Computed values

With r2SCAN meta-GGA, we obtain for Ca6AsP2N (space group P21/c, monoclinic) an energy above the convex hull of 94 meV/atom, an atomisation energy per atom of 3.91 eV atom⁻¹ and a ρ_calc of 2.63 g/cm³.
With r2SCAN+rVV10, we obtain for As2Se3(010) with a MoP(10-11) overlayer (remark: this method failed a lab check: work of separation) a W_sep of 1.20 J/m^2.
With r2SCAN+rVV10, with independent particles, we obtain for Sc7Ge2Te2 (space group Imm2) an imaginary refractive index k of the film at 365 nm of 1.87 and a film n at 365 nm of 2.39.
Calculations on beta-KrF2 (space group P42/mnm) (at 1 GPa) with HSE06+D3 yield a calculated direct gap Eg,dir of 5.389 eV and a harmonic mean of the directional hole effective masses of 2.043 mₑ.
Calculations on SmGaSb2 (space group C2221, orthorhombic) with r2SCAN+rVV10 yield a V/N of 26 Å^3/atom. Experiment gives it a volume of 25.77 Å³/atom (295 K, diffraction).
Calculations on Fr2MnFe(CN)6 (space group Fm-3m, cubic) with r2SCAN meta-GGA yield an asymmetry parameter of the electric field gradient at N of 0.00, a magnitude of e²qQ/h at the N site of 2.83 MHz and a highest N NQR frequency of 2.12 MHz.
Calculations on Al3RhO6 (space group R3, rhombohedral) with HSE06 hybrid DFT yield a calculated smallest direct gap of 4.47 eV and a calculated energy gap including spin-orbit interaction of 4.41 eV.
With r2SCAN meta-GGA, we obtain for LaPtIn2 (space group Cmcm, orthorhombic) an interband ε2 averaged over 800–2500 nm of 29.
With N12, we obtain for the S_Se defect in a sheet of TeSe2 (substituted fraction x = 1/24) (remark: doubtful: it includes the strain energy of another functional's geometry) a ΔE_sub of 0.2 eV.
With r2SCAN+U+rVV10, we obtain for CoSb2S2O4F12 (space group P-1, triclinic) a Δa/a (%) per 1% ΔV/V of 0.23, a Δb/b (%) per 1% ΔV/V of 0.15 and a relative change in cell parameter c (%) for a relative volume change of 1% of 0.56.
With r2SCAN+rVV10, we obtain for Rb2NaPuBr6 (space group P21/c, monoclinic) a bulk modulus K of 18 GPa.
With r2SCAN meta-GGA, we obtain for La2SiO (space group P4/nmm, tetragonal) (spin-orbit: if heavy) a r2SCAN logarithmically averaged phonon energy ħω_log, with the spin-orbit coupling correction if any of 14.4 meV and an electron–phonon coupling constant times mean square phonon energy (r2SCAN, including any spin–orbit correction) of 168 meV².
Calculations on Y7Cu16TcO32 (space group C2, monoclinic) with r2SCAN+U yield a bulk modulus K of 179 GPa.
Calculations on the K_La defect in KLaTe2 (space group R-3m, rhombohedral) with r2SCAN+rVV10 with HSE06 band edges (remark: further charges may be stable) yield a double acceptor level (1-/2-) above Ev of 0.69 eV and a double acceptor level (1-/2-) below Ec of 1.52 eV.
With r2SCAN meta-GGA, we obtain for Ta3Nb4Ru (space group P4/mmm, tetragonal) an imaginary part of the dielectric constant due to interband transitions at 3 eV of 18 and an imaginary part of the dielectric constant due to interband transitions at 5 eV of 17.
Calculations on GaAl6N3P4 (space group R3m, rhombohedral) with PET-MAD-S 1.6 (machine-learned potential) yield a bulk modulus K of 107 GPa.